Computed values

## RhSbO4 (Cmmm)
r2SCAN results
calculated band gap: 0.0 eV

## tetragonal B$_{2}$RhW$_{2}$ (P4/mbm)
r2SCAN results
calculated band gap: 0.0 eV

## tetragonal TlSe (I4/mcm)
PBE+D3 results
calculated band gap: 0.0 eV
experiment: band gap 0.75 eV (tetragonal)

## (100)-oriented tetragonal Cu$_{2}$InLu$_{2}$ surface (P4/mbm), 3.6 Å thick film
HSE06 results
calculated band gap: 0.0 eV

## orthorhombic Ca$_{3}$N$_{2}$ (Pbcn)
HSE06 results
calculated band gap: 2.3 eV
experiment: Ca3N2 (α, anti-bixbyite, Ia-3): band gap 1.55 eV

## Pb2ZnO2Cl2 (C2/m), on the lattice of Sn2ZnO2Cl2
HSE06 results
calculated band gap: 3.7 eV

## HgTa4O11 (Ima2)
r2SCANh results
calculated band gap: 4.4 eV

## tetragonal CdMgS$_{2}$ (P$\bar{4}$m2)
HSE06 results
calculated band gap: 3.1 eV

## triclinic CdP$_{8}$Zn$_{3}$ (P1)
HSE06 results
calculated band gap: 2.0 eV

## tetragonal As$_{2}$Ca$_{2}$CsRb (P4mm)
HSE06 results
calculated band gap: 2.0 eV

## K3PaNp2O9 (C2)
r2SCAN+U results
calculated band gap: 1.8 eV

## Ag47SbS24 (Amm2)
r2SCANh results
calculated band gap: 1.2 eV

## triclinic FeLi$_{4}$O$_{12}$SbTe$_{2}$ (P1)
HSE06 results
calculated band gap: 3.4 eV

## monoclinic C$_{16}$H$_{12}$N$_{6}$Pd (P2$_{1}$/c)
HSE06 results
calculated band gap: 3.3 eV

## CrB-type BW
HSE06 results
calculated band gap: 0.0 eV
experiment: band gap 0 eV (β, orthorhombic Bf CrB-type, metallic, no gap)

## Y2Zr3O9 (P-1)
HSE06 results
calculated band gap: 5.4 eV

## (110)-oriented monoclinic LaNb$_{2}$O$_{6}$ surface (C2/m), 3.7 Å thick film
HSE06 results
calculated band gap: 0.0 eV

## ZnV2O2F8 (P-1)
HSE06 results
calculated band gap: 5.3 eV

## triclinic C$_{17}$H$_{15}$BrO$_{4}$ (P$\bar{1}$)
HSE06 results
calculated band gap: 4.6 eV

## monoclinic Al$_{5}$Pt$_{2}$Ti (P2/m)
HSE12s results
calculated band gap: 0.0 eV

## tetragonal MoNb$_{3}$ (P4/mmm)
PBEsol results
calculated band gap: 0.0 eV

## RbAgZnO2 (I4mm), on the lattice of RbKZnO2
GW (G₀W₀@HSE06) results
calculated band gap: 1.8 eV

## tetragonal Cu$_{3}$Te$_{2}$ (P4mm)
HSE06 results
calculated band gap: 0.0 eV

## tetragonal Ga$_{2}$PtRu (P4/mmm)
r2SCAN results
calculated band gap: 0.0 eV

## PtTe2 (P-3m1)
r2SCAN results
calculated band gap: 0.0 eV
experiment: PtTe2 (1T monolayer, P-3m1): band gap 0.51 eV (monolayer, film, scanning tunneling spectroscopy)

## rhombohedral Pt$_{2}$Se$_{6}$Ti (R$\bar{3}$)
r2SCAN+D3(BJ) results
calculated band gap: 0.5 eV

## zinc-blende CdSe (F-43m), +3% biaxial strain in the (111) plane, other dimensions held
mTASK results
calculated band gap: 2.0 eV
experiment: unstrained CdSe (zincblende, F-43m): band gap 1.7 eV (300 K)

## monoclinic AgLi$_{60}$Nb$_{11}$O$_{60}$ (Pm)
HSE06 results
calculated band gap: 2.5 eV

## NaGdHgPb (F-43m)
HSE06 results
calculated band gap: 0.0 eV

## hexagonal CaO$_{3}$Zn$_{2}$ (P6$_{3}$mc)
HSE06 results
calculated band gap: 2.9 eV

## tetragonal BeS (P4$_{2}$/mnm)
HSE06 results
calculated band gap: 4.3 eV
experiment: BeS (F-43m): band gap 5.5 eV

## La2AsN (R-3m)
HSEsol results
calculated band gap: 0.0 eV